DFT results

| formula | space group | system | functional | result | experiment |
|---|---|---|---|---|---|
| wurtzite AlN | P63mc | -0.8% biaxial strain in the (10-10) plane | GGA-PBE | static dielectric constant 8.7 | unstrained AlN (wurtzite, P63mc): static permittivity = 9.14 (quoted from earlier experiment) |
| ZnSO4 | Pnma, #62 | - | r2SCAN+U, scaled to measurement | r²SCAN+U emission energy E_em of Mn²⁺ 1.81 eV | - |
| Ag3F8 | P-1, #2 | - | r²SCAN | D_calc 4.74 g/cm³; E_coh per atom 2.63 eV per atom | - |
| Tl3SbSe3 | P213, #198 | - | r2SCAN+rVV10 | D_calc 7.65 g/cm³; energy above the lowest-energy combination of other phases -12 meV atom⁻¹; E_coh per atom 2.99 eV per atom | - |
| HfYO2N | R3m, #160 | - | r2SCAN+rVV10 | heat of formation -3.21 eV per atom | - |
| WReSe4 | P-6m2 | - | PBE+D3(BJ) | D_calc 9.762 g/cm³; average nearest-neighbor distance 2.529 Å; unit-cell edge length a 3.257 Å; unit-cell parameter c 12.70 Å; mean Re–neighbor distance (6 nearest neighbors) 2.526 Å | - |
| bismuth in silicon (001) strained by +1.5% and exposed to antimony at Δμ = −0.46 eV | - | - | LDA | surface formation energy 0.908 J/m2; Δμ at which the surface clears -0.933 eV; avg. surface stress 0.198 N/m; distance to the nearest boundary in the phase diagram 0.47 eV; ΔE (segregation) -1.67 eV | - |
| AlBNP | P3m1, #156 | - | GGA-PBEsol | lowest Γ-point phonon frequency excluding acoustic modes (imaginary reported as negative) 178.0 1/cm; average lattice thermal conductivity at 300 K 196.6 W/m·K; phonon thermal conductivity κ_ph in the plane normal to c at 300 K 231.5 W/m·K; κ_L along the c axis at 300 K 126.8 W/m·K; direction-averaged lattice contribution to the thermal conductivity at 300 K with every element isotopically pure 201.1 W/m·K | - |
| ThAl2BaO6 | P4/mmm, #123 | - | r²SCAN | V/N 11.2 Å³ per atom | - |
| AuCuSn2 | P3m1 | - | PET-OMAD-S (machine-learned potential) | heat of formation -0.14 eV per atom | - |
| UTlO3 | Pm-3m, #221 | - | r2SCAN, fully quasi-harmonic | α_V/3 at 300 K (r2SCAN, full QHA) 6.8 ppm/K | - |
| HfSnO3 | R-3, #148 | two-dimensional structure, 1L | r2SCAN+rVV10 | energy of cleavage 0.24 J/m2 | - |
| NaSbSe2 | P2/c, #13 | - | r2SCAN+rVV10 | V/N 26.5 Å³ per atom | - |
| Mg2LaGe2 | P-3m1, #164 | - | r²SCAN | lowest Γ-point phonon frequency excluding acoustic modes (imaginary reported as negative) 107.5 1/cm | - |
| VTaN2 | P-6m2, #187 | - | r²SCAN | D_calc 11.10 g/cm³; E_coh per atom 6.84 eV per atom; electronic DOS g(E_F) 0.05 per eV per atom | - |
| Al6PtSr4O12 | I-43m, #217 | - | r²SCAN | calculated E_gap 2.88 eV | - |
| CdPb2S3 | P-3m1, #164 | - | DFT-LDA | bulk modulus 74 GPa | - |
| Cu2Li4S3 | P-1, #2 | - | r²SCAN | V/N 16.3 Å³ per atom | - |
| ZrSCl | Pmmn, #59 | - | r2SCAN+rVV10 | wavenumber of the lowest optical phonon at the Γ point 86 1/cm; frequency of the highest optical mode at q = 0 neglecting LO–TO splitting 363 1/cm | - |
| zincblende InP | - | - | GFN1-xTB (tight binding) | V/N 26.7 Å³ per atom | volume = 25.41 Å³/atom (diffraction) |
| CsSiI3 | R3m | - | r²SCAN | bulk modulus 9 GPa | - |
| VFeF6 | P2/c, #13 | - | r2SCAN+rVV10 | largest atomic magnetic moment 3.95 Bohr magnetons; magnetization 0.00 T; energetic preference for ferromagnetism over the lowest-lying alternative ordering -101 meV per magnetic atom | - |
| CeFr2I4Br2 | C2/m, #12 | - | HSE | calculated smallest direct band-gap energy E_g,dir 1.91 eV | - |
| TiK2F6 | P-3m1, #164 | - | r2SCAN+U | D_calc 3.07 g/cm³; energy above the lowest-energy combination of other phases -70 meV atom⁻¹ | density = 3.012 g/cm³ (trigonal) |